Calculated properties

| Crystal | Space group | Method | Result | measured |
|---|---|---|---|---|
| α-aluminium fluoride (AlF3) | R-3c, no. 167 | DFT-PBEsol | orientation-averaged linear thermal expansion coefficient α<sub>L</sub>(300 K) 20.12 ppm/°C; α<sub>⊥c</sub>(300 K) 28.84 ppm/°C; α<sub>c</sub> at 300 K 2.671 ppm/°C; heat-capacity-weighted average of the mode Grüneisen parameters at 300 K 0.702; molar heat capacity at constant pressure and 300 K 75.88 J/(mol K); 298.15 K entropy 68.60 J/(mol K) | heat capacity 75.122 J/(mol K) (298.15 K), standard entropy 66.44 J/(mol K) (298 K) |
| chalcopyrite copper gallium diselenide (CuGaSe2) | I-42d, no. 122 | DFT-PBEsol | orientation-averaged linear thermal expansion coefficient α<sub>L</sub>(300 K) 7.777 ppm/°C; heat-capacity-weighted average of the mode Grüneisen parameters at 300 K 0.905; molar heat capacity at constant pressure and 300 K 95.00 J/(mol K); 298.15 K entropy 144.84 J/(mol K) | linear thermal expansion coefficient 13.1 10⁻⁶/K (in the basal plane, 295 K) |